Simulation summary

## Ba2CuAuSb2 (space group P-6m2)
r2SCAN+rVV10 results
L*: 75
CIELAB a*: -2
b*: 13
C*: 13

## RbSr2NCl2 (space group P-3m1, #164)
r2SCAN+rVV10 results
V/N: 25.5 Å³ per atom

## Sr2IrPdN (space group P4/mmm)
r²SCAN results
reflectivity for light of wavelength 450 nm: 52 %
reflectivity for light of wavelength 550 nm: 48 %
reflectivity for light of wavelength 633 nm: 49 %
reflectivity for light of wavelength 650 nm: 50 %

## SrInF5 (space group P-1, #2)
GGA-PBEsol results
remark: doubtful
hole conductivity effective mass (directional harmonic mean): 1.428 m₀

## double perovskite strontium yttrium ruthenate
r²SCAN results
V/N: 13.7 Å³ per atom

## rhombohedral lanthanum cobalt oxide
r2SCAN+U results
remark: not an altermagnet
current spin polarization P (maximized over direction): 0.00 %
maximal altermagnetic spin-splitting energy: 0.00 eV
average altermagnetic spin splitting: 0.000 eV

## RbOsCl2F6 (space group Pmmn)
r2SCAN+rVV10 results
Cl quadrupolar coupling constant CQ (absolute value): 110 MHz
highest NQR transition frequency for Cl: 55.2 MHz

## cesium tungstate (space group C2/m, #12)
r²SCAN results
distance to the convex hull: 0.0 meV/atom
cohesive energy (E_coh): 5.33 eV per atom
density: 5.21 g cm⁻³
ΔEf with SOC: -2.369 eV per atom

## β-CuCNS (space group R3m, #160)
GGA-PBEsol results
electron effective mass m*: 1.32 m₀

## ScIn2S4 (space group R-3m, #166), using the ScIn2Se4 cell parameters
MGGAC results
near-Fermi-level density of states (DOS, window half-width ≈ 0.2 eV): 0.507 states/eV per atom

## Li2Pb2CuB4O10 (space group C2/c, #15)
r²SCAN results
splitting between the top valence band and the next same-spin band: 0.63 eV

## dhcp aluminum, (0001) biaxial strain, ε = +0.75%
MS2 results
V/N: 16.5 Å³ per atom
lab value: unstrained Al (Fm-3m): volume 16.41 Å³/atom (diffraction)

## K2C3O5N4 (space group P21/c, #14)
r²SCAN results
number of electrons in occupied 3p states per K atom: 6.0
potassium 3p band centre (filled states only, valence band top at zero): -12.20 eV
number of electrons in occupied 2p states per C atom: 2.1
carbon 2p band centre (filled states only, valence band top at zero): -4.99 eV
number of electrons in occupied 2p states per O atom: 4.5
oxygen 2p band centre (filled states only, valence band top at zero): -3.75 eV

## MgZn2S2Te (space group P3m1, #156)
PET-OMat-S (machine-learned potential) results
G_VRH: 22.21 GPa
aggregate Young's modulus Y (VRH): 58.36 GPa
C11: 88.84 GPa
C12: 36.77 GPa
C13: 32.05 GPa
C33: 91.33 GPa

## Y6RuAg5 (space group Cmmm, #65)
r²SCAN results
principal EFG component Vzz at the Ru site: -1.71 ×10²¹ V/m²
quadrupole asymmetry parameter for ruthenium: 0.23
Ru quadrupolar coupling constant CQ (absolute value): 19.1 MHz
highest NQR transition frequency for Ru: 5.66 MHz

## zircon-type hafnium orthosilicate
r²SCAN results
V/N: 10.7 Å³ per atom
lab value: volume 10.73 Å³/atom (diffraction)

## MnNi6Zn2 (space group Fmmm, #69)
r²SCAN results
Zn quadrupolar coupling constant CQ (absolute value): 3.75 MHz
highest NQR transition frequency for Zn: 1.13 MHz

## ZnWO4 (space group P2/c), +2% biaxial strain in the (010) plane
PET-MAD-S 1.6+D3(BJ) (machine-learned potential) results
energy difference ΔE with respect to the unstrained lattice: 6.756 meV/atom
average in-plane normal stress (+ tensile, − compressive): 4.894 GPa

## (0001)-oriented CsNdTe2 surface (space group R-3m, #166), half a plane of Cs termination above Te
r2SCAN+rVV10 results
outward displacement of the outermost Cs atoms relative to the slab centre: -0.37 angstrom

## GaAl3P2Sb2 (space group P-4m2, #115), +2% strain along [001], no Poisson relaxation
r²SCAN results
remark: without LO-TO splitting
highest-frequency Γ mode without LO–TO splitting: 400 1/cm

## Sc3Cu2Hg (space group P4/mmm)
LDA results
ΔEf: -0.37 eV per atom

## Ge4SeS3 (space group P-1), Ga on Ge's site, site 2i at 0.38 0.25 0.88
r2SCAN+rVV10 with HSE06 band edges results
E_ZPL (electron capture, initial charge 0): 1.08 eV

## Ti2Sn (space group Cmcm, #63)
r²SCAN results
principal EFG component Vzz at the Sn site: -3.86 ×10²¹ V/m²
quadrupole asymmetry parameter for tin: 0.90

## Ba2ZrSTe2Se (space group Immm)
r²SCAN results
V/N: 33.1 Å³ per atom

## Ta5Si3 (110) grown on Cu (110), coincidence cell 3
r2SCAN+rVV10 results
work of separation per unit area: 4.32 J/m^2
shortest nearest-neighbour distance across the interface: 2.26 angstrom
ΔΦ (Ta5Si3 relative to Cu): -0.221 eV

## Au2RhIn (space group I-4m2)
r²SCAN results
absorptive part of the interband relative permittivity at 3 eV: 15
absorptive part of the interband relative permittivity at 5 eV: 7.7

## Sc2TaNbGe2 (space group P-4m2, #115)
r²SCAN results
number of electrons in occupied 3d states per Sc atom: 1.8
EF-referenced center of mass of the occupied Sc 3d partial DOS: -1.77 eV
number of electrons in occupied 5d states per Ta atom: 4.0
EF-referenced center of mass of the occupied Ta 5d partial DOS: -2.18 eV
number of electrons in occupied 4d states per Nb atom: 4.4
EF-referenced center of mass of the occupied Nb 4d partial DOS: -2.20 eV

## CeCr2Si2C (space group P4/mmm, #123)
r²SCAN results
mean Ce Bader volume: 18.4 Å3
mean Cr Bader volume: 10.2 Å3
mean Si Bader volume: 17.8 Å3
mean C Bader volume: 11.0 Å3

## NbSe5 (space group Cmcm, #63)
rev-vdW-DF2 results
density: 5.44 g cm⁻³
formation energy ΔEcp relative to the most competing phases: 48 meV/atom
D(EF): 0.28 per eV per atom

## IrPtNi2Si2 (space group P4mm, #99)
GGA-PBEsol results
near-Fermi-level density of states (DOS, window half-width ≈ 0.2 eV): 0.406 states/eV per atom
G_VRH: 78.86 GPa
aggregate Young's modulus Y (VRH): 214.1 GPa
C11: 309.8 GPa
C12: 223.1 GPa
C13: 196.6 GPa

## TiFe2ZnC2 (space group P63/mmc, #194)
r²SCAN results
shear modulus: 100 GPa
elastic modulus (E): 255 GPa

## amorphous 77SnO2–13ZnO–10MgO (mol%)
r2SCAN with HSE06's shift results
remark: a learned potential made the glass
n(633 nm): 2.052